DFT results

r²SCAN predicts that LaLuTi₂O₅S₂ (I4mm) (remark: without LO-TO splitting) has an ω_max(Γ) of 887 cm^-1.
GGA-PBEsol gives Mg₂SeTe (I-42d) (at p = 6 GPa) (remark: without LO-TO splitting) an ω_max(Γ) of 342 cm^-1.
r²SCAN predicts that HfGeS₂ (R-3m) (cell parameters taken from HfSnS₂) (remark: without LO-TO splitting) has an ω_max(Γ) of 333 cm^-1.
GGA-PBEsol predicts that MoNiAs (P-62m) (remark: without LO-TO splitting) has an ω_max(Γ) of 303 cm^-1.
PBEsol+D3(BJ) gives CNH₆F (R3m) (+1% equibiaxial strain in (0001)) (remark: without LO-TO splitting) an ω_max(Γ) of 3013 cm^-1.
r²SCAN predicts that β-TeO₃ ((10-10)-plane biaxial strain: +1.6%, cell clamped out of plane) (remark: without LO-TO splitting) has an ω_max(Γ) of 825 cm^-1.
r²SCAN gives HoP₅ (P2₁/m) (remark: without LO-TO splitting) an ω_max(Γ) of 508 cm^-1.
r²SCAN gives HfTe (I4₁md) ([110], [001] shear strain component = +2.25%) (remark: without LO-TO splitting) an ω_max(Γ) of 183 cm^-1.
GGA-PBEsol predicts that NaLiZrSe₃ (C2/m) (-1.6% equibiaxial strain in (001)) (remark: without LO-TO splitting) has an ω_max(Γ) of 292 cm^-1.
GGA-PBEsol predicts that NaSr2AcTe2Se2 (P2/m) (+2% uniaxial strain along [010]) (remark: without LO-TO splitting) has an ω_max(Γ) of 171 cm^-1.
PET-OMat-S (machine-learned potential) predicts that CuPt-ordered In₂SbAs (remark: without LO-TO splitting) has an ω_max(Γ) of 191 cm^-1.
r²SCAN predicts that γ-Pb₃V₂O₈ (remark: has imaginary modes; without LO-TO splitting) has an ω_max(Γ) of 875 cm^-1.
r²SCAN predicts that CaGa₂O₄ (Fd-3m) (remark: without LO-TO splitting) has an ω_max(Γ) of 711 cm^-1.
PET-OMat-S (machine-learned potential) predicts that ZnIn₄As₄S (R3m) (remark: without LO-TO splitting) has an ω_max(Γ) of 282 cm^-1.
PET-OMat-S (machine-learned potential) gives Pb₄CdSnS₆ (P2/m) (remark: without LO-TO splitting) an ω_max(Γ) of 228 cm^-1.
PET-OMAD, harmonic, on a structure that the potential relaxed and DFT didn't predicts that cubic BaZrO₃ (Pm-3m) (remark: without LO-TO splitting) has an ω_max(Γ) of 485 cm^-1. In experiments on it, the highest zone-centre phonon is 516 cm⁻¹ (cubic perovskite, single crystal, infrared reflectivity with Kramers-Kronig analysis).
r²SCAN+U gives Co2In2O7 (I41/amd) (remark: without LO-TO splitting) an ω_max(Γ) of 726 cm^-1.
r²SCAN gives BaPdCr2O8 (P-3) (remark: without LO-TO splitting) an ω_max(Γ) of 952 cm^-1.
SevenNet-l3i5+D3(BJ) (machine-learned potential) gives Hg2Zn3Se4Te (R3m) (remark: without LO-TO splitting) an ω_max(Γ) of 216 cm^-1.
r²SCAN gives β-HgB₄O₇ (remark: without LO-TO splitting) an ω_max(Γ) of 1309 cm^-1.
MACE-MPA-0+D3(BJ) (machine-learned potential) predicts that bcc SF₆ (at p = 8 GPa) (remark: without LO-TO splitting) has an ω_max(Γ) of 829 cm^-1.
HSE predicts that Cs₃RbNa₂As₂ (P3m1) (cell parameters taken from Cs₃RbNa₂P₂) (remark: doubtful: it relaxed to a cell whose proportions differ from the given one's by over 8%; without LO-TO splitting) has an ω_max(Γ) of 180 cm^-1.
GGA-PBEsol predicts that LiAu₅Al (P4/mmm) (remark: without LO-TO splitting) has an ω_max(Γ) of 322 cm^-1.
r²SCAN gives Ag₂Se (Pnma) (remark: without LO-TO splitting) an ω_max(Γ) of 171 cm^-1.